DFT results

Crystal  Space group  Case  experiment  Theory  Result
Ge2Si  I41/amd, tetragonal  +1% biaxial strain in the (001) plane  -  Tersoff (force field)  energy relative to the unstrained cell 2.053 meV/atom; mean in-plane stress, positive in tension 1.497 GPa
NaZn2InSe4  I-42m, tetragonal  -  -  DFT-r2SCAN  density 4.63 g/cm³; energy above competing phases 52 meV/atom; cohesive energy 2.94 eV/atom
B1 LaS  -  -  resistivity = 30 μΩ cm (NaCl type)  DFT-r2SCAN  resistivity at 300 K 18.2 μΩ cm
Ba2PdTe4  Immm, orthorhombic  -  -  r2SCAN+rVV10  density 5.75 g/cm³; energy above competing phases 104 meV/atom; cohesive energy 3.96 eV/atom; states at Fermi level 0.22 per eV per atom
S2I2  C2  -  -  DFT-r2SCAN  net magnetic moment 0.00 μB per atom
HfSnSe2Te2  Pm, monoclinic  isolated sheet, 1 layer  -  DFT (LDA)  cleavage energy 0.24 J/m²
MgTiCl6  R3, rhombohedral  gap: G0W0, wavelength: 238, thickness: 500  -  r2SCAN+rVV10 with independent particles and G0W0's gap, where absorption reaches 1 per μm  photon energy at which absorption reaches 1 per μm 4.44 eV
Cs2HgSe  Pm-3m, cubic  -  -  DFT-PBEsol  density 5.668 g/cm³; mean distance to the nearest neighbour 3.547 Å; lattice constant a 8.614 Å
Li3SbS4  Pmn21, orthorhombic  -  -  DFT-PBE  density 2.51 g/cm³; energy above competing phases -11 meV/atom; cohesive energy 3.33 eV/atom
RbLuS2  R-3m  -  -  DFT-PBEsol  theoretical smallest direct gap 2.915 eV
Ti2NbCN2  I4/mmm, tetragonal  on the lattice of Ti2HfCN2  -  DFT-r2SCAN  resistivity times mean free path, ρλ (along c) 16.70 10⁻¹⁶ Ω m²
CdMnO3  R-3  -  -  r2SCAN+U  theoretical band gap 1.93 eV
TiWB2O8  I-4m2, tetragonal  -  -  DFT-r2SCAN  volume 8.4 Å³ per atom
Ce2BiON  I-4m2  -  -  DFT-r2SCAN  largest atomic moment 0.40 μB; magnetisation 0.00 T; size of the spin polarisation at Fermi level 0.0 %; lead of parallel spins over the best other order -18 meV per magnetic atom
hexagonal Ge2Sb2Te5  P-3m1, trigonal  -  density = 6.441 g/cm³ (trigonal, X-ray density)  r2SCAN+D4  density 6.17 g/cm³; states at Fermi level 0.05 per eV per atom
SrVSbO6  P312, trigonal  -  -  DFT-r2SCAN  volume 13.7 Å³ per atom
YZnAl  P-3m1, trigonal  -  -  DFT (LDA)  density 5.14 g/cm³; states at Fermi level 0.47 per eV per atom
Ag2PdCl4  P4/mmm, tetragonal  -  -  r2SCAN+rVV10  density 5.02 g/cm³; energy above competing phases 63 meV/atom; cohesive energy 2.92 eV/atom
3C-GaP  -  +1.6% biaxial strain in the (001) plane  unstrained GaP (F-43m): volume = 20.24 Å³/atom (diffraction)  DFT-PBE  volume 21.3 Å³ per atom
MgMn5As4  Cm  -  -  DFT-r2SCAN  largest atomic moment 4.12 μB; magnetisation 0.00 T; lead of parallel spins over the best other order -370 meV per magnetic atom
CaPtP  Pmc21  -  -  r2SCAN+rVV10, for the best-conducting or the mean polarisation  photon energy at which transitions between bands give an ε2 of 1 for the best-conducting or the mean polarisation 0.90 eV
Li5Sb  P6/mmm, hexagonal  -  -  DFT-r2SCAN  phonon-limited resistivity at 300 K along the best direction in r2SCAN 22.07 μΩ cm
PdPt2CdGa2  Cmmm, orthorhombic  -  -  DFT-r2SCAN  density 11.45 g/cm³; energy above competing phases 43 meV/atom; cohesive energy 4.28 eV/atom; states at Fermi level 0.29 per eV per atom
TlPaO3  Pm-3m, cubic  -  -  HSE06, on the structure from r2SCAN, of the electrons alone, at long wavelengths  birefringence in HSE06 0.000; refractive index in HSE06 2.260
Cs4NaGaO4  I222, orthorhombic  -  -  DFT-r2SCAN  volume 22.8 Å³ per atom
K4Li2AsP  Amm2  -  -  PET-OMat-S (machine-learned potential)  bulk modulus 16 GPa
Rh2Si  Pnma, orthorhombic  -  density = 9.9 g/cm³ (α-Co2Si type)  DFT-r2SCAN  density 9.86 g/cm³; energy above competing phases -33 meV/atom; cohesive energy 5.93 eV/atom; states at Fermi level 0.75 per eV per atom
LiCaSb  Pnma  -  -  DFT-HSE06  theoretical band gap 1.17 eV
HgZn2S3  P3m1, trigonal  -  -  DFT-PBEsol  lowest optical phonon at the zone centre (negative if imaginary) 31.49 cm⁻¹
tetragonal Pb3O4  -  -  formation enthalpy = -172.4 kcal/mol (291 K)  DFT-r2SCAN  formation energy -1.17 eV per atom
K2Fe2O(AsO4)2  Pnma, orthorhombic  -  -  r2SCAN+U  volume 14.7 Å³ per atom
YNi4P2  P42/mnm, tetragonal  -  -  PBEsol+DMFT at 600 K with a fixed double counting  magnetic ions' share of the states at the poorer edge of the gap by DMFT, taken as 0 if there is no gap or a wide band sets it 0.0 %